Simulation summary

Ba2ZnAl4Si3 (P-4m2, no. 115) by r2SCAN meta-GGA -> ħω_p (intraband, unscreened) 4.47 eV, unscreened plasma energy (minimum over polarisation directions) 1.31 eV, energy of the lowest plasmon mode 12.58 eV, negative of the ratio of the real to the imaginary part of the permittivity at 633 nm 0.03, solar absorptance of an opaque sample 41 %, luminous transmittance T_lum for a 10 nm thin film 21 %
LaCo2PN (Cmcm, no. 63) by r2SCAN meta-GGA -> ħω_p (intraband, unscreened) 2.47 eV, unscreened plasma energy (minimum over polarisation directions) 1.88 eV, energy of the lowest plasmon mode 15.23 eV, solar absorptance of an opaque sample 50 %, luminous transmittance T_lum for a 10 nm thin film 37 %, spectral width of the indefinite-permittivity range 0.00 eV
Zr5Ge3N (P63/mcm) by r2SCAN meta-GGA -> ħω_p (intraband, unscreened) 2.65 eV, unscreened plasma energy (minimum over polarisation directions) 2.17 eV, energy of the lowest plasmon mode 17.75 eV, solar absorptance of an opaque sample 51 %, luminous transmittance T_lum for a 10 nm thin film 25 %, spectral width of the indefinite-permittivity range 0.00 eV
Ag8ZnAl4 (C2/m, no. 12) by r2SCAN meta-GGA -> ħω_p (intraband, unscreened) 7.14 eV, unscreened plasma energy (minimum over polarisation directions) 6.50 eV, negative of the ratio of the real to the imaginary part of the permittivity at 633 nm 0.83, solar absorptance of an opaque sample 23 %, luminous transmittance T_lum for a 10 nm thin film 23 %, spectral width of the indefinite-permittivity range 0.00 eV
ScSnSe3 (Cmc2_1, no. 36) by r2SCAN+rVV10 -> ħω_p (intraband, unscreened) 2.49 eV, unscreened plasma energy (minimum over polarisation directions) 0.45 eV, energy of the lowest plasmon mode 1.02 eV, onset of interband transitions 1.57 eV, extent of the optically clear region above the plasmon energy 0.55 eV, solar absorptance of an opaque sample 68 %
RhRuSe4 (P2_1/c, no. 14) by r2SCAN meta-GGA -> ħω_p (intraband, unscreened) 2.62 eV, unscreened plasma energy (minimum over polarisation directions) 2.22 eV, energy of the lowest plasmon mode 6.93 eV, solar absorptance of an opaque sample 56 %, luminous transmittance T_lum for a 10 nm thin film 22 %, spectral width of the indefinite-permittivity range 0.00 eV
Sc5SiS5 (C2/m, no. 12) by r2SCAN meta-GGA -> ħω_p (intraband, unscreened) 2.97 eV, unscreened plasma energy (minimum over polarisation directions) 2.68 eV, energy of the lowest plasmon mode 0.97 eV, extent of the optically clear region above the plasmon energy 0.08 eV, solar absorptance of an opaque sample 67 %, luminous transmittance T_lum for a 10 nm thin film 51 %
CaCo3Ge2 (P6/mmm, no. 191) by r2SCAN meta-GGA -> ħω_p (intraband, unscreened) 3.26 eV, unscreened plasma energy (minimum over polarisation directions) 2.65 eV, energy of the lowest plasmon mode 17.02 eV, negative of the ratio of the real to the imaginary part of the permittivity at 633 nm 0.10, solar absorptance of an opaque sample 44 %, luminous transmittance T_lum for a 10 nm thin film 33 %
Hf3Cu2 (I4/mmm) by r2SCAN meta-GGA -> ħω_p (intraband, unscreened) 3.82 eV, unscreened plasma energy (minimum over polarisation directions) 2.57 eV, energy of the lowest plasmon mode 16.33 eV, solar absorptance of an opaque sample 42 %, luminous transmittance T_lum for a 10 nm thin film 21 %, spectral width of the indefinite-permittivity range 0.00 eV
Ba6ON2F3 (C2/m, no. 12) by r2SCAN meta-GGA -> ħω_p (intraband, unscreened) 2.72 eV, unscreened plasma energy (minimum over polarisation directions) 2.67 eV, energy of the lowest plasmon mode 1.26 eV, extent of the optically clear region above the plasmon energy 0.94 eV, solar absorptance of an opaque sample 73 %, luminous transmittance T_lum for a 10 nm thin film 86 %
CaMg2Au4Ga (R-3m, no. 166) by r2SCAN meta-GGA -> ħω_p (intraband, unscreened) 5.85 eV, unscreened plasma energy (minimum over polarisation directions) 5.69 eV, negative of the ratio of the real to the imaginary part of the permittivity at 633 nm 0.51, solar absorptance of an opaque sample 27 %, luminous transmittance T_lum for a 10 nm thin film 19 %
Ta3NbMn4 (Pmmm, no. 47) by r2SCAN meta-GGA -> ħω_p (intraband, unscreened) 4.71 eV, energy of the lowest plasmon mode 22.22 eV, solar absorptance of an opaque sample 43 %, luminous transmittance T_lum for a 10 nm thin film 10 %, spectral width of the indefinite-permittivity range 0.00 eV, average imaginary part of the interband relative permittivity (800–2500 nm) 11
La2RuPdC (P4/mmm, no. 123) by r2SCAN meta-GGA -> ħω_p (intraband, unscreened) 4.48 eV, unscreened plasma energy (minimum over polarisation directions) 3.34 eV, energy of the lowest plasmon mode 8.28 eV, negative of the ratio of the real to the imaginary part of the permittivity at 633 nm 0.16, solar absorptance of an opaque sample 46 %, luminous transmittance T_lum for a 10 nm thin film 31 %
La2Pd3CuGe4 (P-4m2, no. 115) by r2SCAN meta-GGA -> ħω_p (intraband, unscreened) 4.82 eV, unscreened plasma energy (minimum over polarisation directions) 3.66 eV, energy of the lowest plasmon mode 13.33 eV, negative of the ratio of the real to the imaginary part of the permittivity at 633 nm 0.18, solar absorptance of an opaque sample 41 %, luminous transmittance T_lum for a 10 nm thin film 36 %
La3Ni2Si2 (Immm, no. 71) by r2SCAN meta-GGA -> ħω_p (intraband, unscreened) 2.37 eV, unscreened plasma energy (minimum over polarisation directions) 1.71 eV, energy of the lowest plasmon mode 13.02 eV, negative of the ratio of the real to the imaginary part of the permittivity at 633 nm 0.02, solar absorptance of an opaque sample 45 %, luminous transmittance T_lum for a 10 nm thin film 29 %
Au7Bi2 (R-3m, no. 166) by r2SCAN meta-GGA -> ħω_p (intraband, unscreened) 2.58 eV, unscreened plasma energy (minimum over polarisation directions) 2.48 eV, energy of the lowest plasmon mode 10.69 eV, negative of the ratio of the real to the imaginary part of the permittivity at 633 nm 0.36, solar absorptance of an opaque sample 38 %, luminous transmittance T_lum for a 10 nm thin film 22 %
La2Ga3Ge (P-6m2, no. 187) by r2SCAN meta-GGA -> ħω_p (intraband, unscreened) 4.01 eV, unscreened plasma energy (minimum over polarisation directions) 3.16 eV, energy of the lowest plasmon mode 13.28 eV, solar absorptance of an opaque sample 48 %, luminous transmittance T_lum for a 10 nm thin film 27 %, spectral width of the indefinite-permittivity range 0.00 eV
YMnNi2 (R-3m, no. 166) by r2SCAN meta-GGA -> ħω_p (intraband, unscreened) 3.31 eV, energy of the lowest plasmon mode 13.10 eV, negative of the ratio of the real to the imaginary part of the permittivity at 633 nm 0.19, solar absorptance of an opaque sample 40 %, luminous transmittance T_lum for a 10 nm thin film 24 %, average imaginary part of the interband relative permittivity (800–2500 nm) 38
Y6CuZn5 (Immm) by r2SCAN meta-GGA -> ħω_p (intraband, unscreened) 3.64 eV, unscreened plasma energy (minimum over polarisation directions) 3.55 eV, energy of the lowest plasmon mode 12.65 eV, solar absorptance of an opaque sample 48 %, luminous transmittance T_lum for a 10 nm thin film 30 %, spectral width of the indefinite-permittivity range 0.00 eV
TaRhPdPt (I-4m2, no. 119) by r2SCAN meta-GGA -> ħω_p (intraband, unscreened) 4.80 eV, unscreened plasma energy (minimum over polarisation directions) 4.64 eV, solar absorptance of an opaque sample 44 %, luminous transmittance T_lum for a 10 nm thin film 18 %, spectral width of the indefinite-permittivity range 0.00 eV, average imaginary part of the interband relative permittivity (800–2500 nm) 32
NiAgAu2 (P4/mmm, no. 123) by r2SCAN meta-GGA -> ħω_p (intraband, unscreened) 3.69 eV, unscreened plasma energy (minimum over polarisation directions) 3.50 eV, negative of the ratio of the real to the imaginary part of the permittivity at 633 nm 0.57, solar absorptance of an opaque sample 31 %, luminous transmittance T_lum for a 10 nm thin film 27 %, spectral width of the indefinite-permittivity range 0.00 eV
La2IrPt3Sb4 (P-4m2, no. 115) by r2SCAN meta-GGA -> ħω_p (intraband, unscreened) 3.48 eV, unscreened plasma energy (minimum over polarisation directions) 2.73 eV, energy of the lowest plasmon mode 14.64 eV, solar absorptance of an opaque sample 46 %, luminous transmittance T_lum for a 10 nm thin film 28 %, spectral width of the indefinite-permittivity range 0.00 eV
Rh4Zn3Sn (R-3m, no. 166) by r2SCAN meta-GGA -> ħω_p (intraband, unscreened) 5.45 eV, unscreened plasma energy (minimum over polarisation directions) 5.33 eV, energy of the lowest plasmon mode 15.27 eV, solar absorptance of an opaque sample 43 %, luminous transmittance T_lum for a 10 nm thin film 25 %, spectral width of the indefinite-permittivity range 0.00 eV
Hf3ZrCo (Cmmm, no. 65) by r2SCAN meta-GGA -> ħω_p (intraband, unscreened) 3.36 eV, unscreened plasma energy (minimum over polarisation directions) 2.21 eV, energy of the lowest plasmon mode 17.06 eV, solar absorptance of an opaque sample 41 %, luminous transmittance T_lum for a 10 nm thin film 21 %, spectral width of the indefinite-permittivity range 0.00 eV
ZrNiPt2 (I4/mmm, no. 139) by r2SCAN meta-GGA -> ħω_p (intraband, unscreened) 4.12 eV, energy of the lowest plasmon mode 13.45 eV, solar absorptance of an opaque sample 45 %, luminous transmittance T_lum for a 10 nm thin film 19 %, spectral width of the indefinite-permittivity range 0.00 eV, average imaginary part of the interband relative permittivity (800–2500 nm) 30
V2NiRh3 (Cmmm, no. 65) by r2SCAN meta-GGA -> ħω_p (intraband, unscreened) 4.13 eV, unscreened plasma energy (minimum over polarisation directions) 3.67 eV, energy of the lowest plasmon mode 9.86 eV, negative of the ratio of the real to the imaginary part of the permittivity at 633 nm 0.17, solar absorptance of an opaque sample 31 %, luminous transmittance T_lum for a 10 nm thin film 8 %
Y2AgHg (Fm-3m, no. 225) by r2SCAN meta-GGA -> ħω_p (intraband, unscreened) 4.34 eV, energy of the lowest plasmon mode 4.95 eV, extent of the optically clear region above the plasmon energy 0.00 eV, solar absorptance of an opaque sample 47 %, luminous transmittance T_lum for a 10 nm thin film 39 %, average imaginary part of the interband relative permittivity (800–2500 nm) 22
rock salt LuBi (Fm-3m, no. 225) by r2SCAN+rVV10 -> ħω_p (intraband, unscreened) 2.35 eV, energy of the lowest plasmon mode 13.19 eV, solar absorptance of an opaque sample 58 %, luminous transmittance T_lum for a 10 nm thin film 29 %, average imaginary part of the interband relative permittivity (800–2500 nm) 7.9
Pt5Zn6 (Immm) by r2SCAN meta-GGA -> ħω_p (intraband, unscreened) 5.49 eV, unscreened plasma energy (minimum over polarisation directions) 4.19 eV, energy of the lowest plasmon mode 13.95 eV, negative of the ratio of the real to the imaginary part of the permittivity at 633 nm 0.64, solar absorptance of an opaque sample 35 %, luminous transmittance T_lum for a 10 nm thin film 30 %
PtSe2 (Cmcm, no. 63) by r2SCAN meta-GGA -> ħω_p (intraband, unscreened) 5.81 eV, unscreened plasma energy (minimum over polarisation directions) 1.42 eV, energy of the lowest plasmon mode 20.77 eV, solar absorptance of an opaque sample 39 %, spectral width of the indefinite-permittivity range 1.45 eV; vs expt.: PtSe2 (P-3m1): plasma energy = 1.09 eV (in the basal plane, 10 K, Drude-Lorentz fit to infrared conductivity)
SrCu2BSe4 (I-42m, no. 121) by r2SCAN meta-GGA -> ħω_p (intraband, unscreened) 2.18 eV, unscreened plasma energy (minimum over polarisation directions) 2.06 eV, energy of the lowest plasmon mode 17.08 eV, solar absorptance of an opaque sample 75 %, luminous transmittance T_lum for a 10 nm thin film 83 %, spectral width of the indefinite-permittivity range 0.00 eV
YPd2Si (Pnma, no. 62) by r2SCAN meta-GGA -> ħω_p (intraband, unscreened) 2.48 eV, unscreened plasma energy (minimum over polarisation directions) 1.93 eV, energy of the lowest plasmon mode 15.17 eV, solar absorptance of an opaque sample 46 %, luminous transmittance T_lum for a 10 nm thin film 25 %, spectral width of the indefinite-permittivity range 0.00 eV